orthorhombic Cu2SiSe3 (Cmc21) | HSE06 | computed least direct gap: 1.77 eV | computed band gap with spin-orbit coupling: 1.70 eV
monoclinic CsTlPuSe3 (P21/m) | r2SCAN+rVV10 | computed least direct gap: 0.48 eV
CsKZnCl4 (P21/m) | HSE06 | computed least direct gap: 6.07 eV | computed band gap with spin-orbit coupling: 6.07 eV
rhombohedral BiFeO3 (R3c) | r2SCAN+U+rVV10 | computed least direct gap: 2.66 eV | computed band gap with spin-orbit coupling: 2.46 eV
Eu2TeBr2 (R-3m) | HSE06 | computed least direct gap: 2.40 eV
triclinic Cu3OF5 (P-1) | HSE06 | computed least direct gap: 1.67 eV
tetragonal Cu2MgGeSe4 (I-42m) | HSE06 | computed least direct gap: 1.25 eV
orthorhombic InSbSe3 (Pnma) | HSE06 | computed least direct gap: 1.78 eV | computed band gap with spin-orbit coupling: 1.55 eV | computed least direct gap with spin-orbit coupling: 1.71 eV [experiment: band gap = 0.92 eV (optical measurement)]
triclinic C12H9F3N2Si (P-1) | HSE06 | computed least direct gap: 2.52 eV | computed band gap with spin-orbit coupling: 2.40 eV
monoclinic NaMnGeF5 (C2/c) | r2SCAN+U | computed least direct gap: 3.93 eV
monoclinic NaCrTiS4 (Cm) | HSE06 | computed least direct gap: 1.15 eV
monoclinic GdAlCl6 (C2) | HSE06 | computed least direct gap: 5.66 eV
orthorhombic Rb3LiBr4 (Pmmn) | HSE06 | computed least direct gap: 5.36 eV
tetragonal TbHoO2Br2 (P4mm) | HSE06 (remark: 4f levels left out) | computed least direct gap: 5.57 eV
CaFeGaO4 (Cmcm) | HSE06 | computed least direct gap: 4.14 eV
triclinic Ag9BS6 (P1) | GW (G₀W₀@r2SCAN) | computed least direct gap: 1.18 eV | quasiparticle weight at valence top: 0.74 | quasiparticle weight at conduction bottom: 0.77 | computed band gap with spin-orbit coupling: 1.12 eV | computed least direct gap with spin-orbit coupling: 1.17 eV
monoclinic Ca2Bi2O2S3 (C2/m) | HSE06 | computed least direct gap: 2.32 eV | computed band gap with spin-orbit coupling: 1.82 eV | computed least direct gap with spin-orbit coupling: 1.82 eV
RbTaNb2O8 (Cmmm) | HSE06 | computed least direct gap: 3.38 eV
tetragonal TbHoZn2As2O2 (P4mm) | HSE06 (remark: 4f levels left out) | computed least direct gap: 1.75 eV
LaVN3 (P1) | r2SCAN | computed least direct gap: 1.67 eV
trigonal Ge2W2Mo3N4Te6S2 (P3) | HSE06 | computed least direct gap: 1.56 eV | computed band gap with spin-orbit coupling: 1.35 eV | density: 6.77 g/cm³ | energy above competing phases: 10 meV/atom
trigonal KTb(SeO4)2 (P-3) | HSE06 (remark: 4f levels left out) | computed least direct gap: 6.08 eV
hexagonal LaZn3P3 (P63/mmc) | HSE06 | computed least direct gap: 1.76 eV | computed band gap with spin-orbit coupling: 0.63 eV [experiment: band gap = 0.4 eV (hexagonal ScAl3C3-type, powder, UV-Vis diffuse reflectance)]
trirutile-type nickel tantalate, cell and ions relaxed in r2SCAN+U | G₀W₀@r2SCAN | computed least direct gap: 3.97 eV